{"formula": "HfSiO4 (zircon-type tetragonal, I41/amd, 24 atoms per cell, earlier structure determination)", "source": "experimental", "volume of the unit cell [Å³]": 258}